crystal  space group  system  measured  method  result
tetragonal Ti-Ta-Rh-Al compound TiTaRhAl  #99  -  -  PBEsol  volume 15.5 Å³ per atom
orthorhombic CaTaO2N  #26  -  -  r2SCAN  volume 12.3 Å³ per atom
EuPd2Sb2  P4/nmm  -  -  r2SCAN  net magnetic moment 0.00 μB per atom
rhombohedral VCO3  #167  -  -  r2SCAN+U  largest atomic moment 2.30 μB; magnetisation 0.71 T; lead of parallel spins over the best other order 0.8 meV per magnetic atom
monoclinic Ra-Pd compound Ra3Pd8  #12  -  -  BEEF-vdW  density 9.06 g/cm³; states at Fermi level 0.65 per eV per atom
rutile GeO2  -  -  shear modulus = 150.8 GPa (rutile structure, 298 K, isotropic average), Young's modulus = 378 GPa (tetragonal, isotropic average), C11 = 337.2 GPa (single crystal, ultrasonics), C12 = 188.2 GPa (single crystal, ultrasonics), C13 = 187.4 GPa (single crystal, ultrasonics)  PBEsol  hole mass (harmonic mean over directions) 1.262 m_e; shear modulus (Hill average) 132.6 GPa; Young's modulus (Hill average) 333.7 GPa; elastic constant C11 293.3 GPa; elastic constant C12 172.0 GPa; elastic constant C13 166.8 GPa
gallium phosphide GaP  -  -3% biaxial strain parallel to (111)  unstrained GaP (F-43m): electronic permittivity = 9.11 (300 K), refractive index = 3.31 (typical value)  PBEsol  lowest optical phonon at the zone centre (negative if imaginary) 370.8 cm⁻¹; mean electronic relative permittivity 10.43; long-wavelength refractive index (mean over directions) 3.229
cubic Au-Hf-In compound Au2HfIn  #225  -  -  r2SCAN  density 14.93 g/cm³; energy above competing phases 66 meV/atom; cohesive energy 4.34 eV/atom; states at Fermi level 0.27 per eV per atom
cubic lithium magnesium phosphide LiMgP  #215  -  -  r2SCANh  net magnetic moment 0.00 μB per atom
trigonal francium sodium lanthanum chloride Fr2NaLaCl6  #164  -  -  r2SCAN0  formation energy -2.46 eV per atom
CaNpF6  Pmn21  -  -  r2SCAN  volume 12.7 Å³ per atom
orthorhombic manganese nickel palladium arsenide Mn3Ni2PdAs3  #44  -  -  r2SCAN  bulk modulus 119 GPa